Simulation summary

With r2SCAN meta-GGA, we obtain for MgRh4Si6 (I-42m) a shear modulus of 79.4 GPa, a Young's modulus of 206 GPa, a Poisson ratio of 0.29, a density of 5.83 g/cm³, a hydrostatic bulk modulus of 167 GPa and a universal anisotropy index of 0.44.

With r2SCAN meta-GGA, we obtain for Ga7P6Sb (R3m) a lattice constant a of 3.922 Å, a lattice constant c of 67.40 Å, a density of 4.416 g/cm³ and a mean distance to the nearest neighbour of 2.374 Å.

Calculations on Mg3Mn3(AsO4)4 (P21/c) with r2SCAN+U shifted to the HSE06 gap yield an onset of direct absorption at 1 per μm of 4.62 eV, a calculated onset above band gap of 0.97 eV, an onset of direct absorption at 10 per μm of 5.75 eV, a direct absorption at 589 nm of 0.00 per μm and an efficiency of an ideal solar cell 0.5 μm thick by direct absorption of 0.0 %.

With r2SCAN with HSE06 band edges, we obtain for an O self-interstitial in ordered inverse spinel Mg2TiO4 (remark: further charges may be stable) a zero phonon line (hole capture at charge -2) of 3.50 eV, a relaxation energy (hole capture at charge -2) of 1.35 eV, a mean phonon energy (hole capture at charge -2) of 65 meV, a lower bound on the Huang Rhys factor (hole capture at charge -2) of 21.0, a classical barrier to nonradiative capture (hole capture at charge -2) of 0.85 eV and an emission peak if radiative (hole capture at charge -2) of 2.15 eV.

With r2SCAN meta-GGA, we obtain for ordered InP0.8Sb0.2 (Cm) a shortest distance from P to its first shell of neighbours of 2.553 Å and a longest distance from P to its first shell of neighbours of 2.582 Å.

Calculations on K3Y2BiS6 (C2/m) with r2SCAN+rVV10 yield a formation energy of -1.79 eV per atom.

Calculations on Ba2GdAlTe5 (P-1) with r2SCAN+rVV10 yield a Neel temperature of 0.37 K, a mean field temperature of 2.2 K, a Curie Weiss temperature of -3.0 K, a magnon bandwidth of 0.17 meV and a fastest magnon speed of 0.12 km/s.

Calculations on Na11Bi5O11 (Cm) with r2SCAN+rVV10 yield a magnetic moment of 0.00 μB per atom.

With GGA-PBEsol, we obtain for Mg2SeTe (I-42d) a calculated smallest direct gap of 2.252 eV.

With r2SCAN with HSE06 band edges, we obtain for Al on Mg's site in Li2MgBr4 (Cmmm) (in the growth that favours it most) (remark: further charges may be stable) a formation energy with Fermi level in mid gap of 0.27 eV.

Calculations on BiGaCl6 (Cm) with rev-vdW-DF2 yield a volume of 29.9 Å³ per atom.

With r2SCAN+D3(BJ), we obtain for ordered In0.125Ga0.875Se0.875S0.125 (P3m1) a hole mass (harmonic mean over directions) of 0.336 m_e.

With r2SCAN meta-GGA, we obtain for Sr2MgAg3Ge4 (P-4m2) a volume of 22.1 Å³ per atom.

Calculations on AgCo5Se8 (Cm) with r2SCAN meta-GGA yield a formation energy of -0.26 eV per atom.

With r2SCAN meta-GGA, we obtain for CsCrN2 (Fd-3m) a magnetic moment of 0.25 μB per atom.

With r2SCAN+rVV10, we obtain for Ni(111)/WC(10-10) a work of separation of 5.14 J/m², a shortest distance across of 1.96 Å and a contact potential of -0.347 eV.

With r2SCAN + spin-orbit coupling, we obtain for Y2MgTe4 (C2/m) (remark: The undoped crystal's own electrons and holes change the coefficient by 10 μV/K or more up to 10¹⁸ per cm³ at 900 K, and the second set's often at heavier doping and lower temperature too. Those values hang on the gap, and on giving electrons and holes the same relaxation time. r2SCAN usually makes a gap too narrow. HSE06 gives these bands a gap of 1.25 eV) a undoped Seebeck coefficient with scattering by density of states (600 K) of 587 μV/K and a undoped Seebeck coefficient with scattering by density of states (900 K) of 377 μV/K.

Calculations on Ti2Ge (P-62m) with r2SCAN meta-GGA yield a shear modulus of 80.9 GPa, a Young's modulus of 204 GPa, a Poisson ratio of 0.26, a density of 5.74 g/cm³, a hydrostatic bulk modulus of 140 GPa and a universal anisotropy index of 0.22.

With r2SCAN+rVV10 with HSE06 band edges, we obtain for Mo-site Ho in bulk Janus 2H-MoSeS (remark: further charges may be stable; 4f levels left out) a transition level above valence band (0/-1) of 0.28 eV and a transition level below conduction band (0/-1) of 1.08 eV.

With r2SCAN meta-GGA, we obtain for BaAu2Al2 (C2/c) a resistivity times mean free path along worst axis of 33.1 ×10⁻¹⁶ Ω m².

Calculations on SbS (P-3m1) with rev-vdW-DF2 yield a magnetic moment of 0.00 μB per atom.

With MS1, we obtain for tiemannite (HgSe) (-1% biaxial strain in the (111) plane) a volume of 29.1 Å³ per atom. Experiment gives unstrained HgSe (F-43m) a volume of 28.15 Å³/atom (diffraction).

Calculations on V3W3Si2 (R32) with r2SCAN meta-GGA yield a permittivity at 633 nm (ε1) of 8.0 and a permittivity at 633 nm (ε2) of 34.

With r2SCAN meta-GGA, we obtain for CaAg2Au (Cmcm) a unscreened plasma energy of free electrons of 4.77 eV, a least unscreened plasma energy over polarisations of 3.57 eV, a lowest plasmon of 7.88 eV, a plasmonic quality −ε1/ε2 at 633 nm of 0.78, a sunlight absorbed by an opaque piece of 30 % and a daylight through a 10 nm film of 31 %.

Calculations on In2GaP3 (I-4m2) (at 1 GPa) with TASK yield a calculated band gap of 2.00 eV.

With r2SCAN+rVV10, we obtain for α-SnO a lattice constant a of 3.800 Å, a lattice constant c of 4.754 Å, a density of 6.519 g/cm³ and a mean distance to the nearest neighbour of 2.221 Å. As measured, it has a = 3.79, c = 4.83 Å (romarchite) and a density of 6.446 g/cm³ (tetragonal, 273 K).

With PET-OMat-S (machine-learned potential), we obtain for ordered In0.4Al0.6P (R3m) a lowest optical phonon at the zone centre (negative if imaginary) of 43.28 cm⁻¹, a mean lattice thermal conductivity at 300 K of 28.23 W/(m K), a lattice thermal conductivity across the c axis at 300 K of 34.80 W/(m K), a lattice thermal conductivity along the c axis at 300 K of 15.09 W/(m K) and a mean lattice thermal conductivity at 300 K with a single isotope of each element of 28.30 W/(m K).

Calculations on CuAlS2(101) covered by Sc5Si3(10-10) with r2SCAN+rVV10 with HSE06 band edges (remark: this method failed a lab check: a barrier's change between two metals on one substrate) yield an electron barrier of 1.29 eV and a hole barrier of 1.85 eV.

Calculations on SrWN3 (P1) with HSE06 + spin-orbit coupling yield a undoped Seebeck coefficient (best conducting, 900 K) of -710 μV/K, a undoped Seebeck coefficient (second, 900 K) of 83 μV/K and a undoped Seebeck coefficient (third, 900 K) of 758 μV/K.

Calculations on MnPd2Pt5 (I4/mmm) with r2SCAN + spin-orbit coupling yield a magnetic anisotropy constant of 3.08 MJ/m³, a magnetic anisotropy energy of 2.3 meV per magnetic atom, a magnetic anisotropy field of 15 T, a magnetic hardness parameter of 3.75, a bound on the energy product of 55 kJ/m³ and a spin magnetisation of 0.52 T.

With r2SCAN+rVV10, we obtain for Ba2SnSe2S2 (P21/m) (at 300 K) a frequency below which heat is carried in 100 nm grains (50%) of 32 cm-1 and a frequency below which heat is carried in 100 nm grains (90%) of 179 cm-1.

Calculations on RbCuSe4 (P212121) with r2SCAN+rVV10 yield a volume of 26.5 Å³ per atom.